DFT results

Formula, Symmetry, System, Functional, Remark, Result, lab value
SnCaSeS, "Pmm2, No. 25", holes, r²SCAN+SOC, "The undoped crystal's own electrons and holes change the coefficient by 10 μV/K or more up to 10¹⁸ per cm³ at 300 K, up to 10¹⁹ at 600 K and up to 10¹⁹ at 900 K, and the second set's often at heavier doping and lower temperature too. Those values hang on the gap, and on giving electrons and holes the same relaxation time. r2SCAN usually makes a gap too narrow. HSE06 gives these bands a gap of 0.13 eV", thermopower S with 1e+18 carriers/cm³ at 600 K 65 uV/K; thermopower S with 1e+19 carriers/cm³ at 600 K 143 uV/K; thermopower S with 1e+20 carriers/cm³ at 600 K 81 uV/K, -
orthorhombic WO3, "Pbcn, No. 60", "ε_[001] = +3.6%, uniaxial", HSE06, -, atomic volume 14.0 A^3/atom, unstrained WO3 (P21/c): volume 13.22 Å³/atom (diffraction)
P-3m1 Er2O2Se(0001) on I41/a CaWO4(112), -, -, r²SCAN+rVV10, -, interface separation energy 1.63 J m⁻²; shortest nearest-neighbor distance across the interface 2.01 Å; interface dipole -1.06 eV, -
CoAuCuBi3, P-3m1, at 3 GPa, mTASK, -, density of states N(E) averaged over approximately EF ± 0.4 eV 0.524 states/eV per atom, -
CuBC4N4, "P-43m, No. 215", -, r2SCAN, signs depend on the cell's orientation, NLO coefficient d14 -20.3 pm/V, -
Pd4Ti5P4, "I4/m, No. 87", -, r2SCAN, -, average net Bader charge per Ti atom 1.33 e; average net Bader charge per Pd atom -0.41 e; average net Bader charge per P atom -1.26 e, -
Ga5Y3O12 garnet, -, "O-site vacancy, optimal growth conditions for forming the defect", r²SCAN with HSE06 band edges, further charges may be stable, E_form (EF at midgap) 0.82 eV, -
Y2Ba2O5, "C2/m, No. 12", holes, r²SCAN+SOC, -, maximum PF/τ at 300 K 11 ×10¹⁰ W/(m K² s); maximum PF/τ at 600 K 22 ×10¹⁰ W/(m K² s); maximum PF/τ at 900 K 27 ×10¹⁰ W/(m K² s), -
Ni36Zn3CdO40, "P-1, No. 2", -, HSE06, the magnetic order is undecided, site magnetic moment (max.) 1.69 μ_B; magnetic polarization J 0.13 T; E(lowest non-FM order) − E(FM) -91 meV per magnetic atom, -
ScZrMnSi2, C2/m, -, r2SCAN, -, C11 221 GPa; C12 73.1 GPa; C13 51.6 GPa; C22 215 GPa; C23 69.4 GPa; C33 248 GPa, -
URh6In, P4/mmm, -, r2SCAN, -, shortest Rh–Rh bond length 2.74 Å; closest U–Rh contact distance 2.77 Å; closest Rh–In contact distance 2.79 Å, -
Sn3Ag4MgSr2, "P-4m2, No. 115", -, r2SCAN, -, ε2^inter(3 eV) 9.3; ε2^inter(5 eV) 4.9, -
TaHfCa2As4, "P2/m, No. 10", -, r2SCAN, -, reflectance at 450 nm 31 %; reflectance at 550 nm 36 %; reflectance at 633 nm 40 %; reflectance at 650 nm 41 %, -
Cu6SnO8, Fm-3m, -, r2SCAN, -, phonon free energy at 50 K 65 meV/atom; phonon free energy at 100 K 64 meV/atom; phonon free energy at 200 K 55 meV/atom; phonon free energy at 298 K 39 meV/atom; phonon free energy at 600 K -47 meV/atom; phonon free energy at 1000 K -217 meV/atom, -
Ta2HfN, "P4/nmm, No. 129", -, HSE06, -, atomic volume 15.1 A^3/atom, -
CuPd4Sc5, "P4/mmm, No. 123", -, r2SCAN, -, density of electronic states at εF 0.63 per eV per atom, -